DFT results

| Formula | Space group | System | expt. | Theory | Result |
|---|---|---|---|---|---|
| tetragonal LiPN₂ | I-42d | [100] axis strained uniaxially by +2% | - | PBEsol on HSE06 bands + spin-orbit coupling | 300 K electron mobility averaged over x, y and z 236.8 cm2/V·s; μe along the stress axis at 300 K 234.5 cm2/V·s; mean transverse electron mobility (⊥ to the loading axis, 300 K) 237.9 cm2/V·s |
| orthorhombic BaRh₂H₇ | Cmmm | - | - | r²SCAN | mean atomic volume 9.4 Å^3/atom |
| trigonal TaGaN₂ | P3m1 | - | - | MACE-MPA-0 (machine-learned potential) | lowest ω_opt(Γ) (< 0 if imaginary) 104.2 cm⁻¹ |
| Ir2Si | Pnma | - | - | r²SCAN | mean atomic volume 13.4 Å^3/atom |
| tetragonal AgTaO₃ | P4/mbm | - | - | r²SCAN | lowest mode Grüneisen parameter among Γ-point phonons above 50 cm⁻¹ -0.29; −∂ln ω/∂ln V of the highest-frequency phonon at Γ 0.93; pressure coefficient of the highest zone-center phonon frequency 4.36 cm⁻¹ per GPa; highest Γ-point phonon frequency without LO–TO splitting 887 cm⁻¹; pressure coefficient of the highest-frequency Raman-active mode 7.18 cm⁻¹ per GPa; bulk modulus from hydrostatic compression 188 GPa |
| hexagonal Cr₄AlGeC₂ | P-6m2 | - | - | r²SCAN | largest site-resolved magnetic moment 1.46 μ_B; saturation magnetisation μ_0M_s 0.00 T; unsigned degree of spin polarisation at EF 0.0 %; energy by which FM order is favored over the best competing order -53 meV per magnetic atom |
| orthorhombic Pb₂ZnF₆ | Cmce | - | - | HSE06 | net spin moment 0.00 μ_B/atom |
| rhombohedral Na₂BiSbO₆ | R3 | - | - | HSE06 | theoretical smallest valence-to-conduction band separation at the same k-point 3.26 eV |
| tetragonal KAu₂ | I4/mmm | - | KAu2 (P63/mmc): volume 22.34 Å³/atom (diffraction) | PBE | mean atomic volume 28.3 Å^3/atom |
| tetragonal CeB₂S | P4/mmm | - | - | PBE | ρ 4.88 g cm⁻³; ΔE vs. competing phases 180 meV atom⁻¹; cohesive energy per atom 5.95 eV/atom; N(EF) 1.25 per eV per atom |
| tetragonal PbCdCl₄ | I4₁/a | - | - | r²SCAN+rVV10 | mean atomic volume 26.7 Å^3/atom |
| cubic TiSi | Fm-3m | - | - | PBEsol | electronic MFP λe (T = 300 K) 8.238 nm |